crystal; space group; case; theory; remark; result; experimental value
Mg3Ag2Au2; C2/m; -; r²SCAN; -; "width of the hyperbolic region 0.00 eV; mean ε2 over 800–2500 nm (interband only, no Drude term) 29"; -
cubic potassium tantalate (100) surface; -; -; r²SCAN; -; surface energy 0.97 J/m²; -
NbS2; R3m; sheet, 2 layers; r²SCAN; -; work function 5.45 eV; -
Al3FeNbSc; R3m, No. 160; -; r²SCAN; -; "largest atom-resolved magnetic moment 2.60 Bohr magnetons; net magnetization 0.45 T; absolute spin polarisation at the Fermi level 23 %; energetic preference for ferromagnetism over the lowest-lying alternative ordering 4 meV per magnetic atom"; -
C2S2Cl4; P2_1/c, No. 14; -; r²SCAN+rVV10; -; "valence-band hole effective mass at an angle of 24° to a 17 m0; hole effective mass at 4° from [101] 22 m0; mh* along b 25 m0"; -
NbTaO4 (011) surface; P2_1, No. 4; -; r²SCAN; may be polar; surface energy 1.26 J/m²; -
AlInN2; Pmc2_1, No. 26; N self-interstitial; r²SCAN with HSE06 band edges; further charges may be stable; "N_unpaired (q = +2) 1; N_unpaired (q = +1) 2; N_unpaired (q = 0) 1; N_unpaired (q = -1) 0.00"; -
Mn2AcSr3O8; Amm2, No. 38; -; r²SCAN+U; -; "average Bader volume of Sr 16.2 Å3; average Bader volume of Mn 7.0 Å3; average Bader volume of Ac 20.8 Å3; average Bader volume of O 13.3 Å3"; -
GaAu5Ag2; Pbam, No. 55; -; r²SCAN; -; calculated band gap with SOC 0.00 eV; -
W2Ti4Ge5; Ibam, No. 72; -; r²SCAN; -; "L* (CIELAB colour) 76; a* 1; b* 3; CIELAB chroma 3"; -
Ga4PtNiY2; Amm2, No. 38; -; r²SCAN; metallic, and in good metals electrons carry most of the heat; "bulk-to-shear modulus ratio 1.92; speed of longitudinal sound waves 4.69 km/s; transverse acoustic velocity 2.60 km/s; average elastic wave velocity vm 2.90 km/s; Debye temperature TD 331 K; minimum lattice contribution to the thermal conductivity 0.81 W/(m·K)"; -
C14H42CdN4O16; C2, No. 5; -; r²SCAN+rVV10 shifted to the HSE06 gap; -; "refractive index n along [010] at λ = 589 nm 1.55; n (λ = 589 nm, E nearly ⊥ bc) 1.60; n at 589 nm along the indicatrix axis 5° from the crystallographic c axis 1.61"; -
CdInAsS; R3m; -; HSE06, on the structure from r²SCANh; -; HSE06 electronic dielectric constant 7.89; -
grumiplucite (Bi2HgS4); C2/m; -; HSE06 with spin–orbit coupling; -; relaxation-time-normalized electrical conductivity of the undoped crystal at 900 K 0.0012 ×10¹⁸ per Ω m s; -
BaPd2AsSb; I4/mmm; -; SG4; doubtful: it includes the strain energy of another functional's geometry; enthalpy of formation -0.80 eV/atom; -
Sn2Rh; I4/mcm, No. 140; +3% biaxial strain in (110), no Poisson relaxation; PBEsol; -; "electronic density of states near the Fermi level (within about 0.2 eV) 0.439 states/eV per atom; strain energy per atom 28.23 meV/atom; avg. in-plane stress (+ = tension) 7.166 GPa"; -
C4H7Al3FN2O12P3; P-1, No. 2; -; r²SCAN+rVV10; -; "2p-projected electron count per F site in the occupied bands 5.7; centroid of the occupied F 2p PDOS (E_VBM = 0) -3.41 eV"; -
InCaSeS; R3m, No. 160; using the CaYSeS cell parameters; PET-MAD-S 1.6 (machine-learned potential); -; min. optical phonon freq. at Γ (imag. as negative) 81.95 cm^-1; -
RuGe; C2/m, No. 12; using the CoGe cell parameters; optPBE-vdW; -; calculated energy gap 0.00 eV; unstrained RuGe (B20 cubic, P213): band gap 0.15 eV (ceramic, electrical resistivity)
Hf3SiO8; I-42m, No. 121; valence-band holes; HSE06 with spin–orbit coupling; -; "maximum power factor divided by relaxation time at room temperature 24 ×10¹⁰ W/(m K² s); maximum power factor divided by relaxation time at 600 K 44 ×10¹⁰ W/(m K² s); maximum power factor divided by relaxation time at 900 K 48 ×10¹⁰ W/(m K² s)"; -
NpBi2K3Te6; C2/m, No. 12; -; HSE06; -; calculated energy gap 2.27 eV; -
Ca4Ga3Ge; Pmm2; -; r²SCAN; -; "shear modulus μ 29.6 GPa; Young's modulus 72.4 GPa; ν 0.22; volumetric mass density 3.55 g cm⁻³; bulk modulus 42.8 GPa; universal anisotropy index (5G_V/GR + KV/KR − 6) 0.35"; -
AlGd2SiI2; P3m1, No. 156; -; r²SCAN+rVV10; -; g(EF) 0.24 per eV per atom; -
FeCO7S; P-1, No. 2; -; r²SCAN+U+rVV10 shifted to the HSE06 gap; -; "long-wavelength refractive index 1.89; high-frequency dielectric constant ε∞ 3.56; refractive index at 589 nm 2.20; zero-frequency electronic birefringence Δn(0) 0.495; optical birefringence at 589 nm 1.096; energy at which direct absorption first reaches 1 per micrometre 2.41 eV"; -